Q: What does r2SCAN+U+rVV10 give for NaMnInCl4 (P21/m)?
A: The net spin moment is 0.00 Bohr magnetons per atom.

Q: What does r²SCAN give for orthorhombic Al₄As₂O₉ (Pbam, orthorhombic) (remark: without LO-TO splitting)?
A: The highest phonon wavenumber at q = 0 (without LO–TO splitting) is 1002 cm-1.

Q: What does r²SCAN give for monoclinic HoMoO₄F (P2₁/c, monoclinic) (at a temperature of 600 K)?
A: The upper cut-off frequency enclosing 50% of the integrated spectral thermal conductivity κ(ω) is 45 cm-1 and the upper cut-off frequency enclosing 90% of the integrated spectral thermal conductivity κ(ω) is 762 cm-1.

Q: What does HSE06 give for Ba2La2CoW2O12 (R-3m)?
A: The theoretical VBM–CBM gap is 3.12 eV.

Task: estimate the r2SCAN+U+rVV10 result for monoclinic LiCo(CO₃)₂·4H₂O (Cc, monoclinic).
Answer: occupation n_2p per O atom 4.8 and VBM-referenced center of mass of the occupied O 2p partial DOS -3.47 eV

Task: estimate the r²SCAN result for monoclinic MgRhSn₂ (C2/m, monoclinic).
Answer: modulus of rigidity 41 GPa and elastic modulus (E) 106 GPa

Task: estimate the r2SCAN+rVV10 with HSE06 band edges result for Fm-3m Au(100) on Pa-3 ZnSe2(100) (remark: this method failed a lab check: a barrier's change between two metals on one substrate).
Answer: n-type SBH 1.09 eV and p-type SBH 0.560 eV

Q: What does r2SCAN+rVV10 give for rhombohedral CsErTe₂ (R-3m, rhombohedral)?
A: The D_calc is 6.03 g/cm3 and the decomposition energy (negative if stable) is -81 meV/atom.

Task: estimate the r²SCAN result for tetragonal YCu₂F₈ (I422, tetragonal) (remark: has imaginary modes; may be too low, without LO-TO splitting).
Answer: highest lattice vibrational frequency 639 cm-1

Task: estimate the r²SCAN result for Rh2Pt2Zn (C2/m).
Answer: occupation n_4d per Rh atom 8.3, centroid of the occupied Rh 4d PDOS (EF = 0) -2.69 eV, occupation n_5d per Pt atom 9.0, centroid of the occupied Pt 5d PDOS (EF = 0) -3.67 eV, occupation n_3d per Zn atom 10 and centroid of the occupied Zn 3d PDOS (EF = 0) -7.24 eV

Q: What does MS2 give for tetragonal Cr₅B₃ (I4/mcm, tetragonal)?
A: The lattice parameter a is 5.407 angstrom and the unit cell dimension c is 9.848 angstrom.
As measured, it has a = 5.37, c = 10.188 Å (diffraction).

Q: What does r²SCAN give for monoclinic DyMoO₄F (P2₁/c, monoclinic)?
A: The shortest Mo–O bond length is 1.73 angstrom and the shortest Dy–F bond length is 2.22 angstrom.

Q: What does r2SCAN with HSE06 band edges give for O vacancy in La3CoWO6S3 (P63/m) (in the growth that favours it most) (remark: further charges may be stable)?
A: The E_form at the VBM (q = +2) is -1.21 eV.

Q: What does r²SCAN give for orthorhombic Fe₃Ru (Pmmn, orthorhombic)?
A: The d(log moment)/d(log volume) is 0.80 and the bulk modulus B is 179 GPa.

Task: estimate the r²SCAN result for U3Ni3Sb4 (I-43d).
Answer: abs(m_spin) on U (SOC) 1.89 Bohr magnetons, abs(m_spin) on Ni (SOC) 0.18 Bohr magnetons and net spin magnetisation including spin-orbit coupling 5.68 μB per formula unit

Q: What does r²SCAN give for rock-salt MgSe (Fm-3m) (temperature: 300, grain: 20)?
A: The lattice thermal conductivity along the most conductive direction at 300 K (BTE, r2SCAN) is 10.80 W/m·K, the average LTC at 300 K excluding isotope scattering, from r2SCAN Boltzmann transport calculations is 11.17 W/m·K, the relative weight of four-phonon processes in the scattering of heat-conducting phonons at 300 K (r2SCAN Boltzmann transport) is 20.2 %, the phonon mean free path at 50% cumulative lattice thermal conductivity at 300 K (BTE, r2SCAN) is 86.9 nm, the lattice contribution to the thermal conductivity along a at 300 K (Boltzmann transport, r2SCAN functional) is 10.80 W/m·K and the lattice thermal conductivity along the b axis at 300 K (BTE, r2SCAN) is 10.80 W/m·K.

Task: estimate the r²SCAN result for SrSi on Si(110), with segregated Se.
Answer: interface energy E_int -0.15 J/m^2

Q: What does r²SCAN give for the (01-12) surface of MoFe2Ru3 (R-3m)?
A: The specific surface energy is 2.76 J/m^2.

Task: estimate the r2SCAN+rVV10 result for a-Ge₀.₅₁Ti₀.₄₉O₂ (remark: a learned potential made the glass).
Answer: minimum thermal conductivity κ_min at 300 K from the Cahill model 0.92 W/m·K, Cahill-Pohl minimum thermal conductivity at high temperature 1.0 W/m·K, compressional wave velocity 4.82 km s⁻¹ and vT 2.72 km s⁻¹

Task: estimate the r²SCAN result for monoclinic La₄IrGe₂ (C2/m, monoclinic).
Answer: bulk modulus B 58.1 GPa

Task: estimate the r2SCAN+rVV10 result for a ZrTe(11-20) (P-6m2)/Bi₂Te₃(0001) (R-3m) stack.
Answer: d_min (film–substrate) 2.88 angstrom

Q: What does r2SCAN+rVV10 give for triclinic C₁₈H₁₄N₄O₂ (P-1, triclinic)?
A: The a-axis hole mass mh,a is 3.2 m_e and the effective hole mass 27° away from the [01−1] direction is 43 m_e.

Task: estimate the r²SCAN result for Fe2RhPt6 (C2/m).
Answer: Vzz(Fe) -1.28 ×10²¹ V/m², ηQ(Fe) 0.82 and Vzz(Rh) 1.45 ×10²¹ V/m²

Q: What does r2SCAN+rVV10 give for rhombohedral K₂GaAsI₆ (R3, rhombohedral)?
A: The occupation n_3p per K atom is 6.0, the VBM-referenced center of mass of the occupied K 3p partial DOS is -14.74 eV, the occupation n_4s per Ga atom is 1.8, the VBM-referenced center of mass of the occupied Ga 4s partial DOS is -4.88 eV, the occupation n_4p per Ga atom is 1.4 and the occupation n_4s per As atom is 2.0.